Calculated properties

Task: estimate the DFT-r2SCAN result for As3 Ba2 Ge1 Pd4 [No. 115].
Answer: calculated band gap 0.00 eV

Task: estimate the DFT-HSE06 result for Hf4 Si4 Ta1 W3 [No. 121] (-2.25% biaxial strain parallel to (001)).
Answer: calculated band gap 0.00 eV

Q: What does r2SCAN+rVV10 give for Au4 Br3 Cl1 Cs8 [No. 166]?
A: The calculated band gap is 3.15 eV.

Q: What does DFT-HSE06 give for As3 Ga1 In2 [No. 36]?
A: The calculated band gap is 0.60 eV.

Task: estimate the DFT-HSE06 result for Al4 Co6 Ir4 Ni1 Pt1 [No. 69].
Answer: calculated band gap 0.00 eV

Task: estimate the DFT-r2SCAN result for Sr2SnO4 [P21/c] (-0.8% uniaxial strain along [010]).
Answer: calculated band gap 3.05 eV
Experiment gives unstrained Sr2SnO4 (Cmce) an optical gap of 4.6 eV (roughly, at an unstated temperature, by optical absorption).

Q: What does r2SCAN+D3(BJ) give for Cd1 Hg1 Se1 Te3 Zn2 [No. 8] (+1% biaxial strain parallel to (001))?
A: The calculated band gap is 0.79 eV.

Task: estimate the HSEsol+SOC result for O3 Sn1 Sr1 [No. 148].
Answer: calculated band gap 4.63 eV
In the lab, O3 Sn1 Sr1 (perovskite, Pnma) shows an optical gap of 4.06 eV.

Task: estimate the vdW-DF2 result for Au2 Cu1 Ni1 Sn2 [No. 71] (+2.25% strain applied along the [001] axis).
Answer: calculated band gap 0.00 eV

Q: What does DFT-HSE06 give for Al1 Ga1 N2 Sc4 [No. 187]?
A: The calculated band gap is 0.00 eV.

Task: estimate the HISS result for Na2SiMoN4 [I-4].
Answer: calculated band gap 4.05 eV

Q: What does an optimally tuned hybrid with spin-orbit coupling give for K2ZnBr4 [P21/m]?
A: The calculated band gap is 6.94 eV.